Simulation summary

When In3Ni3RuTi in Amm2, orthorhombic is calculated with r²SCAN, the electronic DOS in a window of about ±0.2 eV centered on the Fermi energy is 0.675 states/eV per atom.
We ran OFR2 on TcPd2PtO6 in Cmmm and found that its electronic DOS in a window of about ±0.2 eV centered on the Fermi energy is 0.597 states/eV per atom.
We ran GGA-PBEsol on BiSc4Sb3 in Cmmm, orthorhombic and found that its electronic DOS in a window of about ±0.2 eV centered on the Fermi energy is 0.192 states/eV per atom, its Voigt–Reuss–Hill shear modulus is 36.81 GPa, its VRH-averaged elastic modulus E is 94.05 GPa, its ν (Hill average) is 0.278, its longitudinal wave speed cL in a polycrystal is 4.357 km/s and its S-wave velocity of the polycrystalline material is 2.418 km/s.
We ran r2SCAN+SOC on NbMoCN in P-6m2 and found that its electronic DOS in a window of about ±0.2 eV centered on the Fermi energy is 0.316 states/eV per atom.
When the WTi2(010) surface in P21/m, monoclinic (film thickness 8.9 Å) is calculated with r2SCAN+SOC, the electronic DOS in a window of about ±0.2 eV centered on the Fermi energy is 1.178 states/eV per atom.
We ran WC on Ga2W in R-3m, rhombohedral and found that its electronic DOS in a window of about ±0.2 eV centered on the Fermi energy is 0.664 states/eV per atom.
We ran r²SCAN on 1T-NbS2 and found that its electronic DOS in a window of about ±0.2 eV centered on the Fermi energy is 0.604 states/eV per atom and its ⟨vF⟩ is 4.481 10⁵ m/s.
When AlRh4Nb in F-43m, cubic (in the NbCo4Al lattice) is calculated with GGA-PBEsol, the electronic DOS in a window of about ±0.2 eV centered on the Fermi energy is 0.680 states/eV per atom, the Voigt–Reuss–Hill shear modulus is 186.9 GPa, the VRH-averaged elastic modulus E is 510.7 GPa, the elastic stiffness constant C11 is 836.5 GPa, the elastic stiffness constant C12 is 536.3 GPa and the elastic stiffness constant C44 is 216.5 GPa.
When FeB in Cmcm, orthorhombic (biaxially strained by +1.2% in the (001) plane) is calculated with mBEEF, the electronic DOS in a window of about ±0.2 eV centered on the Fermi energy is 0.503 states/eV per atom, the ⟨vF⟩ is 3.652 10⁵ m/s, the spin polarization near the Fermi level is -51.34 %, the maximum local spin moment is 1.981 Bohr magnetons, the strain-induced change in total energy is 3.642 meV per atom and the half-trace of the in-plane stress tensor (compression negative) is 5.967 GPa. In the lab, unstrained FeB (Pnma) shows an ordered moment of 1.1 μB (for Fe, 4 K, magnetisation).
When Ga2In3P5 in R-3m, rhombohedral is calculated with r²SCAN, the electronic DOS in a window of about ±0.2 eV centered on the Fermi energy is 0.457 states/eV per atom.
When CoCaGe in P4/nmm, tetragonal (external pressure of 3 GPa) is calculated with r²SCAN, the electronic DOS in a window of about ±0.2 eV centered on the Fermi energy is 0.605 states/eV per atom.
When Mg2Hf2Ti in I4/mmm is calculated with r2SCAN+SOC, the electronic DOS in a window of about ±0.2 eV centered on the Fermi energy is 0.657 states/eV per atom.
When Hf2WN3 in Immm (on the lattice of Hf2CrN3) is calculated with LDA, the electronic DOS in a window of about ±0.2 eV centered on the Fermi energy is 0.339 states/eV per atom.
We ran BEEF-vdW on Sc2TeS in R3m, rhombohedral and found that its electronic DOS in a window of about ±0.2 eV centered on the Fermi energy is 0.261 states/eV per atom and its ⟨vF⟩ is 2.673 10⁵ m/s.
When the CuAg6(11-20) surface in R-3, rhombohedral (film thickness 3.7 Å) is calculated with r²SCAN, the electronic DOS in a window of about ±0.2 eV centered on the Fermi energy is 0.282 states/eV per atom.
When the Ni2PtCo(100) surface in I-4m2, tetragonal (film thickness 9.0 Å) is calculated with rev-vdW-DF2, the electronic DOS in a window of about ±0.2 eV centered on the Fermi energy is 1.462 states/eV per atom, the spin polarization near the Fermi level is -68.23 % and the maximum local spin moment is 1.979 Bohr magnetons.
When TaAs in P-62m, hexagonal is calculated with r²SCAN, the electronic DOS in a window of about ±0.2 eV centered on the Fermi energy is 0.399 states/eV per atom.
We ran r²SCAN on BiIrTi6 in Pm-3, cubic (external pressure of 3 GPa) and found that its electronic DOS in a window of about ±0.2 eV centered on the Fermi energy is 0.990 states/eV per atom.
When NbTi2RuN4 in P3m1 is calculated with GGA-PBEsol, the electronic DOS in a window of about ±0.2 eV centered on the Fermi energy is 0.668 states/eV per atom, the Voigt–Reuss–Hill shear modulus is 162.0 GPa, the VRH-averaged elastic modulus E is 413.4 GPa, the elastic stiffness constant C11 is 478.8 GPa, the elastic stiffness constant C12 is 208.3 GPa and the elastic stiffness constant C13 is 179.1 GPa.
When Ir2SrSi2 in I4/mmm, tetragonal (ε = +3% along [100], all other strain components zero) is calculated with vdW-DF-C09, the electronic DOS in a window of about ±0.2 eV centered on the Fermi energy is 0.274 states/eV per atom, the strain-induced change in total energy is 13.26 meV per atom and the uniaxial stress (tension positive) is 7.938 GPa.
We ran GGA-PBEsol on In3SbTe2 in Immm (at 1.5 GPa) and found that its electronic DOS in a window of about ±0.2 eV centered on the Fermi energy is 0.281 states/eV per atom.
We ran r2SCAN+SOC on In2Ti6N in P-3m1, trigonal (external pressure of 1.5 GPa) and found that its electronic DOS in a window of about ±0.2 eV centered on the Fermi energy is 1.065 states/eV per atom.
When BiTiTa2 in Cmcm, orthorhombic is calculated with SOGGA11, the electronic DOS in a window of about ±0.2 eV centered on the Fermi energy is 0.833 states/eV per atom.
When W2CrTaC3 in R3m, rhombohedral is calculated with v2-sregTM, the electronic DOS in a window of about ±0.2 eV centered on the Fermi energy is 0.550 states/eV per atom.
When La3Ga2 in I4/mmm is calculated with HSEsol, the electronic DOS in a window of about ±0.2 eV centered on the Fermi energy is 0.973 states/eV per atom.
When Ru3CuNi2Pt2 in Fmmm, orthorhombic is calculated with MS-B86bl, the electronic DOS in a window of about ±0.2 eV centered on the Fermi energy is 1.448 states/eV per atom.
When Cu2YGeAs in I4mm, tetragonal is calculated with LDA, the electronic DOS in a window of about ±0.2 eV centered on the Fermi energy is 0.484 states/eV per atom.
When Ge3Se4 in C2/m, monoclinic ((010) biaxial strain, ε∥ = +1.6%, ε⊥ = 0) is calculated with GGA-PBEsol, the electronic DOS in a window of about ±0.2 eV centered on the Fermi energy is 0.351 states/eV per atom, the strain-induced change in total energy is 3.579 meV per atom and the half-trace of the in-plane stress tensor (compression negative) is 1.792 GPa.
When the NiYSiN(100) surface in P4/nmm, tetragonal (film thickness 5.4 Å) is calculated with mBEEF (remark: doubtful), the electronic DOS in a window of about ±0.2 eV centered on the Fermi energy is 0.481 states/eV per atom.
We ran r2SCAN+SOC on W2Ta in Cmcm, orthorhombic and found that its electronic DOS in a window of about ±0.2 eV centered on the Fermi energy is 0.412 states/eV per atom.
When ZnAgMg in I4mm, tetragonal is calculated with LDA, the electronic DOS in a window of about ±0.2 eV centered on the Fermi energy is 0.247 states/eV per atom and the ⟨vF⟩ is 11.50 10⁵ m/s.
When Cu5Ti in F-43m, cubic is calculated with SCAN+rVV10, the electronic DOS in a window of about ±0.2 eV centered on the Fermi energy is 0.654 states/eV per atom.